formula; space group; experimental value; functional; remark; result
Np3SrCs4O12; Im-3m, no. 229; -; HSE06; -; computed minimum vertical gap between the valence and conduction bands 3.27 eV
NiAs-type MgSe; P63/mmc; MgSe (zincblende, F-43m): band gap = 4.0 eV; HSE06; -; computed minimum vertical gap between the valence and conduction bands 3.42 eV
KTe2O6; C2/m, no. 12; -; r2SCAN; -; "computed minimum vertical gap between the valence and conduction bands 1.85 eV; computed energy gap including spin-orbit interaction 1.66 eV"
NpCrBa2O6; Fm-3m, no. 225; -; r²SCAN+U; -; "computed minimum vertical gap between the valence and conduction bands 1.33 eV; computed energy gap including spin-orbit interaction 1.12 eV"
Rb2TeF8; Imm2, no. 44; -; HSE06; -; "computed minimum vertical gap between the valence and conduction bands 5.19 eV; computed energy gap including spin-orbit interaction 5.20 eV; computed minimum direct band gap with spin-orbit coupling 5.20 eV"
BaLiRbCl4; P21/m, no. 11; -; HSE06; -; "computed minimum vertical gap between the valence and conduction bands 6.39 eV; computed energy gap including spin-orbit interaction 6.38 eV"
hydrohalite (NaCl·2H2O); -; -; HSE06; -; "computed minimum vertical gap between the valence and conduction bands 6.66 eV; computed energy gap including spin-orbit interaction 6.62 eV"
HfLi2TeO6; R3, no. 146; band gap = 3.98 eV (powder); HSE06; -; "computed minimum vertical gap between the valence and conduction bands 5.55 eV; computed energy gap including spin-orbit interaction 5.16 eV"
Zr6O11; Pmm2; -; HSE06; -; "computed minimum vertical gap between the valence and conduction bands 1.67 eV; computed energy gap including spin-orbit interaction 1.15 eV"
langasite-type TaGa3Ba3Si2O14; -; -; HSE06; -; "computed minimum vertical gap between the valence and conduction bands 5.74 eV; computed energy gap including spin-orbit interaction 5.62 eV; computed minimum direct band gap with spin-orbit coupling 5.74 eV"
NpMgBa2S5; Cmc21, no. 36; -; r²SCAN+rVV10; -; "computed minimum vertical gap between the valence and conduction bands 1.47 eV; computed energy gap including spin-orbit interaction 1.17 eV"
ScCs3As2; Ibam, no. 72; -; HSE06; -; "computed minimum vertical gap between the valence and conduction bands 1.27 eV; computed energy gap including spin-orbit interaction 1.27 eV"
Zn3Cu2O5; I-4m2, no. 119; -; r²SCAN+U; -; computed minimum vertical gap between the valence and conduction bands 1.67 eV
CuYSe2; P2/m, no. 10; -; HSE06; -; "computed minimum vertical gap between the valence and conduction bands 1.98 eV; computed energy gap including spin-orbit interaction 1.55 eV"
SrThN2; P63/mmc; -; HSE06; -; "computed minimum vertical gap between the valence and conduction bands 1.99 eV; computed energy gap including spin-orbit interaction 1.72 eV; computed minimum direct band gap with spin-orbit coupling 1.74 eV"
Tl2HgPuSe4; P2/m; -; r²SCAN+rVV10; -; computed minimum vertical gap between the valence and conduction bands 0.15 eV
AuKPSeS2; C2/m, no. 12; -; r²SCAN+rVV10; -; "computed minimum vertical gap between the valence and conduction bands 1.69 eV; computed energy gap including spin-orbit interaction 1.58 eV"
CH4N6; P21/c, no. 14; -; HSE06; -; "computed minimum vertical gap between the valence and conduction bands 5.46 eV; computed energy gap including spin-orbit interaction 5.39 eV"
Hf2ON2; I4/mmm, no. 139; -; HSE06; -; "computed minimum vertical gap between the valence and conduction bands 3.37 eV; computed energy gap including spin-orbit interaction 3.04 eV; computed minimum direct band gap with spin-orbit coupling 3.27 eV"
Mn3Ta2O8; I41/a; -; HSE06; -; computed minimum vertical gap between the valence and conduction bands 3.84 eV
Sr3AsP2; P-62m, no. 189; -; HSE06; -; "computed minimum vertical gap between the valence and conduction bands 1.79 eV; computed energy gap including spin-orbit interaction 1.02 eV"
KNOF2; Pnma, no. 62; -; r²SCANh; -; "computed minimum vertical gap between the valence and conduction bands 4.81 eV; ρ 2.28 g/cm^3; energy above the convex hull of competing phases 0 meV atom⁻¹"
Mo7Cs2O22; C2/c, no. 15; -; HSE06; -; "computed minimum vertical gap between the valence and conduction bands 4.15 eV; computed energy gap including spin-orbit interaction 4.15 eV"
IrInBa2O6; C2/m, no. 12; -; HSE06; -; computed minimum vertical gap between the valence and conduction bands 1.23 eV
Bi2Ti4O11; C2/c; -; r2SCAN; -; computed minimum vertical gap between the valence and conduction bands 2.89 eV
Dy3CuSiS7; P63; -; HSE06; 4f levels left out; computed minimum vertical gap between the valence and conduction bands 2.95 eV
GaInTlBr3; P21/m, no. 11; -; r²SCAN+rVV10; -; "computed minimum vertical gap between the valence and conduction bands 1.42 eV; computed energy gap including spin-orbit interaction 1.10 eV"
MnCoKCl5; C2/c, no. 15; -; HSE06; -; computed minimum vertical gap between the valence and conduction bands 4.25 eV
MoNaO3; P-1, no. 2; -; HSE06; -; computed minimum vertical gap between the valence and conduction bands 1.87 eV
C14H17N3; P-1, no. 2; -; HSE06; -; "computed minimum vertical gap between the valence and conduction bands 3.48 eV; computed energy gap including spin-orbit interaction 3.48 eV"
Ce5NaS8; I-4, no. 82; -; HSE06; -; computed minimum vertical gap between the valence and conduction bands 2.82 eV
orthorhombic Sr2Ge; Pnma, no. 62; -; HSE06; -; computed minimum vertical gap between the valence and conduction bands 0.76 eV